chalcopyrite ZnGeP2: theory against experiment

### Highest zone-center phonon (calculated without LO-TO splitting)
| source | value | notes |
|---|---|---|
| LDA | 393 cm⁻¹ | calculated |
| PBE0 | 406 cm⁻¹ | calculated |
| PET-OMAD, harmonic, on a structure that the potential relaxed and DFT didn't | 385 cm⁻¹ | calculated |
| PBE+D3 | 392 cm⁻¹ | calculated |
| r2SCAN, harmonic | 394 cm⁻¹ | calculated |
| PET-OMAD-S (machine-learned potential) | 385 cm⁻¹ | calculated |
| r2SCAN+D3 | 402 cm⁻¹ | calculated |
| vdW-DF-cx | 386 cm⁻¹ | calculated |
| PET-OMAD-S+D3(BJ) (machine-learned potential) | 399.9 cm⁻¹ | calculated |
| HSE06 | 402 cm⁻¹ | calculated |
| HSE06+D3 | 422 cm⁻¹ | calculated |
| r2SCAN | 393.6 cm⁻¹ | calculated |
| PBE | 373 cm⁻¹ | calculated |
| PBEsol | 386 cm⁻¹ | calculated |
| lab | 399 cm⁻¹ | optical phonon spectroscopy |

### Entropy at 300 K
| source | value | notes |
|---|---|---|
| PBEsol | 107.6 J/(K mol ZnGeP2) | calculated |
| PET-OMAD-S (machine-learned potential) | 107.9 J/(K mol ZnGeP2) | calculated |
| lab | 121.4 J/(mol K) | standard entropy |

### Static dielectric constant
| source | value | notes |
|---|---|---|
| HSE06 | 11.4 | calculated |
| r2SCAN0 | 10.6 | calculated |
| PBE | 14.1 | calculated |
| revPBE+D3 | 13 | calculated |
| HSEsol | 11.3 | calculated |
| PBE0 | 11.1 | calculated |
| r2SCAN | 12.2 | calculated |
| r2SCAN+rVV10 | 12.1 | calculated |
| PBEsol | 13.9 | calculated |
| BLYP | 15.4 | calculated |
| r2SCAN+D3 | 12 | calculated |
| r2SCAN+D3(BJ) | 12.03 | calculated |
| revPBE | 14.1 | calculated |
| LDA | 13.8 | calculated |
| lab | 11.48 | chalcopyrite |

### Hole mobility at 300 K
| source | value | notes |
|---|---|---|
| AMSET without the carriers' screening of phonons (r2SCAN's bands fitted to HSE06's, with spin-orbit coupling) | 435 cm²/(V s) | calculated |
| PBEsol on HSE06 bands+SOC | 449.3 cm²/(V s) | calculated |
| lab | 20 cm²/(V s) | 1e+13 carriers per cm³, p-type |

### Volume
| source | value | notes |
|---|---|---|
| rev-vdW-DF2+U | 20.25 Å³/atom | calculated |
| PBE0 | 20.07 Å³/atom | calculated |
| rev-vdW-DF2 | 20.19 Å³/atom | calculated |
| mBEEF | 19.97 Å³/atom | calculated |
| BLYP | 21.67 Å³/atom | calculated |
| PBEsol | 19.69 Å³/atom | calculated |
| WC | 19.78 Å³/atom | calculated |
| HSE06 | 20.11 Å³/atom | calculated |
| r2SCAN+rVV10 | 19.71 Å³/atom | calculated |
| revPBE+D3(BJ) | 19.43 Å³/atom | calculated |
| LDA | 19.18 Å³/atom | calculated |
| r2SCAN+D3 | 19.59 Å³/atom | calculated |
| PBE | 20.5 Å³/atom | calculated |
| B3LYP | 20.95 Å³/atom | calculated |
| lab | 20.05 Å³/atom | diffraction |